DFT results

Q: What does r2SCAN meta-GGA give for V5Mo2Al2 [P-1]?
A: The elastic stiffness constant C44 is 46.5 GPa, the elastic stiffness constant C55 is 69.1 GPa, the elastic stiffness constant C66 is 53.9 GPa and the elastic stiffness constant C15 is 13.3 GPa.

Q: What does r2SCAN meta-GGA give for WAl5 [P6322]?
A: The cell parameter a is 4.868 Å and the c-axis lattice parameter is 8.833 Å.

Task: estimate the r2SCAN meta-GGA result for TaMnNi₂ [P4/mmm].
Answer: mean atomic volume 12 Å^3/atom

Q: What does r2SCAN meta-GGA give for LiAcOS [P4/nmm]?
A: The electron DOS mass mde is 0.57 m₀, the NC (300 K) is 1.1e+19 per cm³, the energy separation between the two lowest conduction bands is 0.46 eV, the effective mass (holes) is 1.9 m₀, the density of states effective mass of holes is 3.3 m₀ and the effective density of states in the valence band at 300 K is 1.5e+20 per cm³.

Measurements on unstrained InS (Pnnm) find a band gap of 1.9 eV (single crystal, 300 K, optical measurements).
Task: estimate the HSE06 hybrid DFT result for InS [Pnnm] (+1.5% uniaxial strain along [001]).
Answer: calculated Eg 2.5 eV

Q: What does r2SCAN meta-GGA give for Y3Au2Al7 [Cmmm]?
A: The wavelength at the reflectance minimum is 630 nm and the reflectivity at the dip is 50 %.

Task: estimate the r²SCAN+rVV10 result for Y₈Bi₃AsTe₄ [R3̄m].
Answer: unsigned quadrupole coupling constant (QCC) of As 8.98 MHz and highest pure quadrupole resonance frequency of arsenic 4.49 MHz

Q: What does PET-MAD, anharmonic (SCPH), on a structure that the potential relaxed and DFT didn't give for Ag₃Hg₂AsI₄ [I4̄m2] (temperature: 600)?
A: The minimum static SCPH frequency in the supercell at 600 K with a machine-learning interatomic potential is 5 1/cm, the static-limit frequency of the lowest-lying mode that doubles the unit cell, from SCPH at 600 K with a machine-learned force field is 9 1/cm, the static frequency of the lowest Γ-point optical phonon at 600 K from SCPH with a machine-learned potential is 15 1/cm, the static SCPH frequency of the lowest zone-center optical mode (when polar) at 600 K using an MLIP is 15 1/cm, the lattice anharmonicity σ for thermal plus zero-point displacements at 600 K by SCPH with a machine-learning force field is 0.53 and the SCPH atomic volume at 600 K using a machine learning interatomic potential is 35.96 Å^3/atom.